First-principles data

crystal & space group & system & experimental value & method & remark & result \\
\hline
delta-WN & P-6m2, No. 187 & - & - & optB88-vdW & - & mean density of states in a window of roughly ±0.2 eV centred on E$_F$ 0.518 states/eV per atom; average electron speed at the Fermi level 7.023 10⁵ m/s \\
VO(AsO$_4$) & P4/n, No. 85 & - & - & r²SCAN & - & D$_{calc}$ 3.97 g/cm3; energy above the convex hull of competing phases 11 meV per atom; atomisation energy per atom 4.96 eV per atom \\
HfO2 & P42/nmc & (101) surface, 11.9 Å film & - & r²SCAN & doubtful: it includes the strain energy of another functional's geometry & γ$_{surf}$ 1.43 J/m^2 \\
LiScNi$_2$Sb$_2$ & P-4m2, No. 115 & - & - & r²SCAN+rVV10 & - & spin polarization of the current (negative for minority spin) 0.0 % \\
Ni$_3$CuIn$_2$ & P-6m2, No. 187 & - & - & GGA-PBE & - & mean density of states in a window of roughly ±0.2 eV centred on E$_F$ 0.490 states/eV per atom \\
ordered AlP$_{0.5}$As$_{0.5}$ & R3m, No. 160 & - & - & GGA-PBEsol & - & enthalpy of formation -0.50 eV per atom \\
HgTaWS$_4$ & Amm2, No. 38 & - & - & HSE06 & - & calculated direct band gap 0.35 eV; D$_{calc}$ 6.07 g/cm3; energy above the convex hull of competing phases 21 meV per atom \\
Tl$_2$SiF$_6$ & Fm-3m, No. 225 & - & density 5.72 g/cm³ & r²SCAN+rVV10 & - & D$_{calc}$ 6.32 g/cm3; atomisation energy per atom 4.54 eV per atom \\
CsSrSb & P4/nmm, No. 129 & - & - & HSEsol & - & magnetic moment 0.00 μ_B/atom \\
γ''-NbNi$_3$ & - & - & volume 12.14 Å³/atom (diffraction) & PET-OMAD-S (machine-learned potential) & - & average volume per atom 11.9 A^3/atom \\
BaF$_2$ & P4$_2$/mnm, No. 136 & - & - & HSE06 & - & magnetic moment 0.00 μ_B/atom \\
sphalerite ZnSe & - & +2.25% (001) biaxial strain & unstrained ZnSe (zincblende, F-43m): hole mass 0.6 m_e & PW91 & - & directional harmonic mean hole mass ⟨1/m$_h$*⟩⁻¹ 0.201 mₑ; strain-induced change in total energy 5.063 meV per atom; mean biaxial stress (tension positive) 1.558 GPa \\